Simulation summary

At the r²SCAN level, AuLi$_{3}$O$_{3}$ [P4$_{2}$/mnm] shows a Pugh's ductility index (B/G) of 2.32, a longitudinal sound velocity v$_{L}$ of 4.65 km s⁻¹, a speed of sound (transverse waves) of 2.44 km s⁻¹, a mean sound speed of 2.72 km s⁻¹, a Debye characteristic temperature of 370 K and a minimum lattice thermal conductivity κ$_{min}$ of 1.1 W/m·K.
According to r²SCAN, Mg$_{2}$SiO$_{4}$ [Fddd] has a V/N of 13.7 Å³/atom. Measurements on Mg2SiO4 (Pnma) find a volume of 10.31 Å³/atom (77 K, diffraction).
According to r²SCAN, HfCe$_{2}$Na$_{3}$S$_{6}$ [C2/m] has a D(E$_{F}$) with spin-orbit interaction of 0.45 per eV per atom.
According to r2SCAN+rVV10, ordered Rb$_{1.5}$Li$_{0.5}$ThS$_{3}$ [C2/m] has a V/N of 28.5 Å³/atom.
At the r²SCAN level, Rh$_{3}$NbHf$_{4}$ [Pmmm] shows a D(E$_{F}$) with spin-orbit interaction of 0.59 per eV per atom and a cohesive energy with SOC of 6.46 eV per atom.
At the r2SCAN+rVV10 level, ordered Mg$_{0.8}$Zn$_{0.2}$S$_{0.2}$Te$_{0.2}$Se$_{0.6}$ [P1] shows a V/N of 25.8 Å³/atom.
According to r²SCAN, the (010) surface plane of SnFe$_{5}$ [Cmmm] has a vacuum work function of 4.55 eV.
At the r²SCAN level, rock-salt YbS [Fm$\bar{3}$m] shows a bare Drude plasma energy of 1.25 eV, an energy of the lowest-lying plasmon of 13.15 eV, a solar-weighted absorptance of an optically thick sample of 70 %, a T$_{lum}$ (film thickness 10 nm) of 70 % and an average interband dielectric loss factor ε″ over the 800–2500 nm band of 14.